First-principles data

Within DFT (r2SCAN), La2O4 [Immm, no. 71] (at 300 K) is found to have a lattice thermal conductivity (κ_l) along [100] of 11 W m-1 K-1, a phonon thermal conductivity along b of 9.8 W m-1 K-1 and a lattice thermal conductivity along the c axis of 5.2 W m-1 K-1.

Within HSE06 + SOC, holes in the valence band of AlNi2Ti2Sb [I-42d, no. 122] is found to have a 600 K Seebeck coefficient when doped to 1e+18 carriers per cubic centimeter of 627 μV/K, a 600 K Seebeck coefficient when doped to 1e+19 carriers per cubic centimeter of 604 μV/K, a 600 K Seebeck coefficient when doped to 1e+20 carriers per cubic centimeter of 408 μV/K and a 600 K Seebeck coefficient when doped to 1e+21 carriers per cubic centimeter of 212 μV/K.

Within DFT (r2SCAN), Cd2EuP2 [P-3m1, no. 164] is found to have a net magnetic moment μ of 1.40 μB/atom. As measured, Cd2EuP2 (P-3m1) has a saturation moment per atom of 1.38 μB (trigonal CaAl2Si2-type, 1.8 K, magnetometry).

Within hybrid DFT (HSE06), ScCuSrTeSe2 [Cmcm, no. 63] is found to have a calculated VBM–CBM gap of 1.14 eV.

Within r2SCAN+rVV10, CuCd3Br8 [C2/m] is found to have an energy above hull (E_hull) of 22 meV/atom, an E_coh of 2.53 eV atom⁻¹ and a crystallographic density D_x of 5.18 g/cm3.

Within DFT (r2SCAN), IrTe2 [Pa-3] is found to have a density of states at the Fermi level of 0.78 per eV per atom.

Within DFT (r2SCAN), AuMnLa2C [P4/mmm, no. 123] is found to have a spectral width of the indefinite-permittivity range of 0.00 eV and a mean interband ε″ (800–2500 nm) of 28.

Within r2SCAN+U, SrFe2S4O12 [P2/m, no. 10] (at 300 K) is found to have a lattice component of thermal conductivity (κ_l) of 3.3 W m-1 K-1, a lattice contribution to thermal conductivity in the isotopically pure limit of 3.3 W m-1 K-1, a κ_ph with boundary scattering for 100 nm grains of 2.5 W m-1 K-1, a lattice contribution to the thermal diffusivity of 1.5 mm²/s, a heat capacity at constant volume (C_v) of 2.14 MJ/(m³ K) and a heat-capacity-weighted anharmonic linewidth-to-frequency ratio in percent of 2.7.

Y2Au5Si3 [Cmc21] was studied in DFT (r2SCAN), where its ρλ along the worst axis equals 122 ×10⁻¹⁶ Ω m².

NpO2Cl2 [Pnma, no. 62] was studied in DFT (r2SCAN), where its energy above hull (E_hull) equals 0.0 meV/atom, its E_coh equals 4.93 eV atom⁻¹, its crystallographic density D_x equals 5.27 g/cm3 and its ΔH_f (incl. SOC) equals -2.417 eV atom⁻¹.

tetragonal strontium titanium oxide [I4/mcm, no. 140] was studied in DFT (r2SCAN), where its average Bader charge of Sr equals 1.63 e, its average Bader charge of Ti equals 2.34 e and its average Bader charge of O equals -1.32 e.

Within hybrid DFT (HSE06), high-temperature hexagonal barium monoaluminate (+0.75% uniaxial strain along [1-100]) is found to have a V/N of 15.0 Å3/atom. When unstrained BaAl2O4 (P6322) is measured, the volume is 14.82 Å³/atom (diffraction).

Y2NiPt [Amm2] was studied in DFT (r2SCAN), where its ρλ along the worst axis equals 21.0 ×10⁻¹⁶ Ω m².

Al2Co2Si [P-4c2, no. 116] was studied in DFT (r2SCAN), where its formation energy equals -0.30 eV atom⁻¹.

Within r2SCAN + SOC, electron transport in Li4CaB2O6 [Pnnm, no. 58] is found to have a 600 K Seebeck coefficient when doped to 1e+18 carriers per cubic centimeter of -529 μV/K, a 600 K Seebeck coefficient when doped to 1e+19 carriers per cubic centimeter of -333 μV/K, a 600 K Seebeck coefficient when doped to 1e+20 carriers per cubic centimeter of -152 μV/K and a 600 K Seebeck coefficient when doped to 1e+21 carriers per cubic centimeter of -38 μV/K.

(HfO2)0.59(ZrO2)0.41 glass was studied in r2SCAN+rVV10 (remark: a learned potential made the glass), where its harmonic phonon specific heat at 100 K equals 0.131 J/(g K), its harmonic phonon specific heat at 150 K equals 0.200 J/(g K), its harmonic phonon specific heat at 200 K equals 0.255 J/(g K), its harmonic phonon specific heat at 250 K equals 0.295 J/(g K), its harmonic phonon specific heat at 300 K equals 0.324 J/(g K) and its harmonic phonon specific heat at 400 K equals 0.361 J/(g K).